DFT results

Within DFT-PBEsol, ScInN2 in Cmmm is found to have a lowest zone-center optical phonon frequency (negative if imaginary) of 107.9 cm^-1, a linear CTE α<sub>avg</sub> (300 K) of 9.456 ppm/K, a mean Gruneisen parameter ⟨γ⟩ (300 K) of 1.952, a C<sub>P</sub>(T = 300 K) of 82.40 J/(mol K) and an entropy at 298.15 K of 82.20 J/(mol K).
Al<sub>3</sub>GaInAs<sub>5</sub> in Imm2 was studied in DFT-PBEsol, where its lowest zone-center optical phonon frequency (negative if imaginary) equals 51.35 cm^-1, its linear CTE α<sub>avg</sub> (300 K) equals 3.802 ppm/K, its mean Gruneisen parameter ⟨γ⟩ (300 K) equals 0.492, its C<sub>P</sub>(T = 300 K) equals 227.1 J/(mol K) and its entropy at 298.15 K equals 318.4 J/(mol K).
chalcopyrite CdSiSb<sub>2</sub> was studied in DFT-PBEsol, where its lowest zone-center optical phonon frequency (negative if imaginary) equals 35.62 cm^-1, its linear CTE α<sub>avg</sub> (300 K) equals 4.694 ppm/K, its mean Gruneisen parameter ⟨γ⟩ (300 K) equals 0.556, its C<sub>P</sub>(T = 300 K) equals 93.64 J/(mol K) and its entropy at 298.15 K equals 157.24 J/(mol K).
Al2AsSb in P-4m2 was studied in DFT-PBEsol, where its lowest zone-center optical phonon frequency (negative if imaginary) equals 73.58 cm^-1, its linear CTE α<sub>avg</sub> (300 K) equals 3.852 ppm/K, its mean Gruneisen parameter ⟨γ⟩ (300 K) equals 0.495, its C<sub>P</sub>(T = 300 K) equals 90.12 J/(mol K) and its entropy at 298.15 K equals 123.04 J/(mol K).
Sr<sub>2</sub>BaTe<sub>3</sub> in P-3m1 was studied in PET-OMAD-S (machine-learned potential), where its lowest zone-center optical phonon frequency (negative if imaginary) equals 58.82 cm^-1, its linear CTE α<sub>avg</sub> (300 K) equals 15.45 ppm/K, its linear thermal expansivity normal to the c-axis at 300 K equals 21.95 ppm/K, its c-axis coefficient of thermal expansion (CTE) at 300 K equals 2.451 ppm/K, its mean Gruneisen parameter ⟨γ⟩ (300 K) equals 1.405 and its C<sub>P</sub>(T = 300 K) equals 150.06 J/(mol K).
Al<sub>2</sub>CuAgS<sub>4</sub> in I-42m was studied in PET-OMAD-S (machine-learned potential), where its lowest zone-center optical phonon frequency (negative if imaginary) equals 66.71 cm^-1, its linear CTE α<sub>avg</sub> (300 K) equals 3.564 ppm/K, its mean Gruneisen parameter ⟨γ⟩ (300 K) equals 0.453, its C<sub>P</sub>(T = 300 K) equals 175.44 J/(mol K) and its entropy at 298.15 K equals 233.44 J/(mol K).
NiB in I41/amd was studied in DFT-r2SCAN, where its lowest zone-center optical phonon frequency (negative if imaginary) equals 136.0 cm^-1, its linear CTE α<sub>avg</sub> (300 K) equals 9.262 ppm/K, its mean Gruneisen parameter ⟨γ⟩ (300 K) equals 1.912, its C<sub>P</sub>(T = 300 K) equals 38.46 J/(mol K) and its entropy at 298.15 K equals 35.72 J/(mol K). Experiment gives NiB (Cmcm) a heat capacity of 34.63 J/(mol K) (298.15 K) and a standard entropy of 30.1 J/(mol K) (298 K).
In<sub>4</sub>P<sub>2</sub>AsSb in I-4 was studied in DFT-r2SCAN, where its lowest zone-center optical phonon frequency (negative if imaginary) equals 54.67 cm^-1, its linear CTE α<sub>avg</sub> (300 K) equals 5.008 ppm/K, its mean Gruneisen parameter ⟨γ⟩ (300 K) equals 0.643, its C<sub>P</sub>(T = 300 K) equals 187.12 J/(mol K) and its entropy at 298.15 K equals 290.32 J/(mol K).
LuCaS<sub>2</sub> in P4/mmm was studied in DFT-r2SCAN, where its lowest zone-center optical phonon frequency (negative if imaginary) equals 112.8 cm^-1, its linear CTE α<sub>avg</sub> (300 K) equals 12.08 ppm/K, its linear thermal expansivity normal to the c-axis at 300 K equals 12.51 ppm/K, its c-axis coefficient of thermal expansion (CTE) at 300 K equals 11.23 ppm/K, its mean Gruneisen parameter ⟨γ⟩ (300 K) equals 1.694 and its C<sub>P</sub>(T = 300 K) equals 93.64 J/(mol K).
AlAuTi in F-43m was studied in PET-OMAD-S (machine-learned potential), where its lowest zone-center optical phonon frequency (negative if imaginary) equals 227.5 cm^-1, its linear CTE α<sub>avg</sub> (300 K) equals 5.728 ppm/K, its mean Gruneisen parameter ⟨γ⟩ (300 K) equals 1.091, its C<sub>P</sub>(T = 300 K) equals 68.58 J/(mol K) and its entropy at 298.15 K equals 86.91 J/(mol K).
ScB<sub>3</sub>N<sub>4</sub> in P-43m was studied in DFT-PBEsol, where its lowest zone-center optical phonon frequency (negative if imaginary) equals 316.8 cm^-1, its C<sub>P</sub>(T = 300 K) equals 109.52 J/(mol K) and its entropy at 298.15 K equals 73.816 J/(mol K).
Cu<sub>2</sub>As in Fm-3m was studied in DFT-PBEsol, where its lowest zone-center optical phonon frequency (negative if imaginary) equals 135.4 cm^-1, its C<sub>P</sub>(T = 300 K) equals 74.52 J/(mol K) and its entropy at 298.15 K equals 117.33 J/(mol K).
Within DFT-r2SCAN, FeSi-type RhSi is found to have a lowest zone-center optical phonon frequency (negative if imaginary) of 113.0 cm^-1, a linear CTE α<sub>avg</sub> (300 K) of 9.120 ppm/K, a mean Gruneisen parameter ⟨γ⟩ (300 K) of 2.354, a C<sub>P</sub>(T = 300 K) of 45.18 J/(mol K) and an entropy at 298.15 K of 50.54 J/(mol K).
Al<sub>2</sub>S<sub>3</sub> in Imm2 was studied in DFT-PBEsol, where its lowest zone-center optical phonon frequency (negative if imaginary) equals 84.85 cm^-1, its linear CTE α<sub>avg</sub> (300 K) equals 8.064 ppm/K, its mean Gruneisen parameter ⟨γ⟩ (300 K) equals 0.475, its C<sub>P</sub>(T = 300 K) equals 105.35 J/(mol K) and its entropy at 298.15 K equals 121.50 J/(mol K). When Al2S3 (P61) is measured, the heat capacity is 105.1 J/(mol K) (298.15 K, evaluated compilation) and the standard entropy is 116.9 J/(mol K) (single crystal, 298 K).
Within DFT-PBEsol, ZrScBa<sub>2</sub>O<sub>6</sub> in Fm-3m is found to have a lowest zone-center optical phonon frequency (negative if imaginary) of 36.22 cm^-1, a linear CTE α<sub>avg</sub> (300 K) of 7.232 ppm/K, a mean Gruneisen parameter ⟨γ⟩ (300 K) of 1.233, a C<sub>P</sub>(T = 300 K) of 219.1 J/(mol K) and an entropy at 298.15 K of 273.7 J/(mol K).
TaMo<sub>2</sub>W in P4/mmm was studied in DFT-PBEsol, where its lowest zone-center optical phonon frequency (negative if imaginary) equals 115.6 cm^-1, its linear CTE α<sub>avg</sub> (300 K) equals 4.757 ppm/K, its linear thermal expansivity normal to the c-axis at 300 K equals 4.524 ppm/K, its c-axis coefficient of thermal expansion (CTE) at 300 K equals 5.224 ppm/K, its mean Gruneisen parameter ⟨γ⟩ (300 K) equals 1.594 and its C<sub>P</sub>(T = 300 K) equals 95.16 J/(mol K).